ZnSnO3 [C2/m] / HSE06 / theoretical E_g (direct): 3.374 eV [experimental value: ZnSnO3 (R-3): band gap 3.7 eV (powder, optical absorption)]
ordered Ga0.2Al0.8As0.4Sb0.6(010) surface [Cm], film 6.3 angstroms in thickness / HSE06 / theoretical E_g (direct): 0.914 eV
Rb2SCl6 [Fm-3m], in the unit cell of Rb2SeCl6 / PBEsol / theoretical E_g (direct): 2.405 eV
K2SnWO6 [Fm-3m] / WC / theoretical E_g (direct): 2.904 eV
BiInSb2Se6 [Cm], nanosheet, number of layers: 2 / HSE06+D3 / theoretical E_g (direct): 1.269 eV / directional harmonic mean hole mass ⟨1/m_h*⟩⁻¹: 0.807 m_e
Sn4PtS10 [C2/m] / GW (G0W0 from r2SCAN) / theoretical E_g (direct): 2.509 eV
MgLa2O4(110) surface [Cmce], film 7.5 angstroms in thickness / v2-sregTM / theoretical E_g (direct): 3.309 eV
low-pressure Mg3BN3, +1.5% biaxial strain parallel to (0001), zero out-of-plane strain / r2SCANh / theoretical E_g (direct): 2.382 eV / strain energy per atom: 4.269 meV atom⁻¹ / avg. in-plane stress (+ = tension): 3.577 GPa
SbNTe [P2_1/c], biaxially strained by +1% in the (001) plane / DD-RSH-CAM+SOC (remark: doubtful: the cells may differ in a second way, such as a distortion that only some of them made, so their differences needn't come from the stated change) / theoretical E_g (direct): 1.383 eV
CaTl2Se2O8 [R-3m] / HISS+SOC / theoretical E_g (direct): 5.838 eV / c11: 42.62 GPa / c12: 38.50 GPa / c13: 8.68 GPa / c33: 19.33 GPa / c44: 3.63 GPa
K2AgAuS2(010) surface [C2/m], film 6.3 angstroms in thickness / TM / theoretical E_g (direct): 2.161 eV
hexagonal HgO, +1.5% biaxial strain parallel to (10-10), zero out-of-plane strain / r2SCAN+D4 / theoretical E_g (direct): 1.913 eV